Simulation summary

r²SCAN gives La2N2Te2Zr (space group I4/mmm, no. 139) an electron occupation of the 5d subshell per lanthanum atom of 1.6, an occupied La 5d band center relative to the valence band maximum of -2.77 eV, an electron occupation of the 4f subshell per lanthanum atom of 0.2, an occupied La 4f band center relative to the valence band maximum of -1.75 eV, an electron occupation of the 4d subshell per zirconium atom of 2.2 and an occupied Zr 4d band center relative to the valence band maximum of -3.16 eV.
r²SCAN gives La2HfIn9 (space group P4/mmm) a bulk modulus B of 61 GPa.
GGA-PBEsol predicts that Si incorporated on the Ga sublattice (SiGa) (site 1 of 2) in Ga2In5P7 (space group R3m, no. 160) (1 in 6) (remark: doubtful: it relaxed to a cell whose proportions differ from the given one's by over 8%) has a calculated E_LUMO − E_HOMO of 0.000 eV.
r²SCAN gives V3NiC (space group P21/m) a ρλ figure of merit along the worst transport axis of 24.8 ×10⁻¹⁶ Ω m² and a degree of transport spin polarisation of 7 %.
r2SCAN+rVV10 predicts that AsCaMgPSr (space group Cmc21, no. 36) has a band gap pressure coefficient of -76.9 meV/GPa, a calculated V(dE_g/dV) of 3.51 eV, a calculated volume deformation potential of the minimum direct band gap of 2.67 eV and a modulus of hydrostatic compression of 45.7 GPa.
HSE gives Ba2GdO6Zr (space group C2/m, no. 12) a calculated single-spin-channel band gap of 5.95 eV.
r²SCAN predicts that BiCoInLa4 (space group Cmcm, no. 63) has an electron occupation of the 5d subshell per lanthanum atom of 2.1, a lanthanum 5d band centre (filled states only, Fermi level at zero) of -1.70 eV, an electron occupation of the 4f subshell per lanthanum atom of 0.2, a lanthanum 4f band centre (filled states only, Fermi level at zero) of -1.29 eV, an electron occupation of the 3d subshell per cobalt atom of 7.9 and a cobalt 3d band centre (filled states only, Fermi level at zero) of -2.03 eV.
Boltzmann equation in r2SCAN predicts that Ru2TiGe (space group P63/mmc) (remark: without scattering by electrons; metallic, and in good metals electrons carry most of the heat; the lattice part leaves out scattering by electrons, so may be too high) has a ratio of κ_L in the most conductive direction to that in the least conductive at 300 K (Boltzmann transport, r²SCAN) of 1.26, a worst-direction phonon thermal conductivity k_ph at 300 K (Boltzmann transport, r2SCAN) of 2.23 W/m·K and a r2SCAN direction-averaged lattice thermal conductivity κ_L at 300 K of 2.4 W/m·K. In the lab, Ru2TiGe (Fm-3m) shows a thermal conductivity of 11.2 W/(m K) (polycrystal, 300 K, less the electrons' part, PPMS thermal transport).
r²SCAN predicts that AsCuHfSi (space group P4/nmm, no. 129) has an intraband plasma frequency Ω_p of 3.6 eV, an RMS Fermi speed of 0.73 ×10⁶ m/s, a density of states at the Fermi level for both spins of 0.15 per eV per atom, an electron–phonon coupling constant λ of 0.19, an electron–phonon transport coupling constant λ_tr of 0.19 and a phonon energy at which the cumulative transport electron-phonon coupling reaches half its total of 27 meV.
PET-OMat-S (machine-learned potential) predicts that Al2BiP (space group I-42d, no. 122) has a G_H of 32.24 GPa, a Hill-averaged Young's modulus of 81.11 GPa, an elastic modulus C11 of 85.26 GPa, an elastic modulus C12 of 39.90 GPa, an elastic modulus C13 of 41.74 GPa and an elastic modulus C33 of 84.93 GPa.
r2SCAN+U predicts that MnMoO6Sr2 (space group I4/m, no. 87) (remark: without LO-TO splitting) has a maximum zone-center phonon frequency (no LO-TO splitting) of 754 cm^-1.
vdW-DF2 gives AuInNi8Sn2 (space group P3m1, no. 156) (at 8 GPa) a N(E) within ~0.4 eV of E_F of 0.955 states/eV per atom.